Li1 Na2 Sb1 Se3 (space group P2₁3) by r2SCAN+rVV10 => volume per atom 24.3 Å3/atom
F6 Ge1 Hg2 Sr1 (space group Fm3̄m) by DFT (r2SCAN) => volume per atom 16.9 Å3/atom
face-centered cubic Pd by DFT (PBE) => volume per atom 15.3 Å3/atom; vs measured: volume = 14.75 Å³/atom (diffraction)
MgInGaTe4 (space group I-4) by r2SCAN+rVV10 => volume per atom 33.3 Å3/atom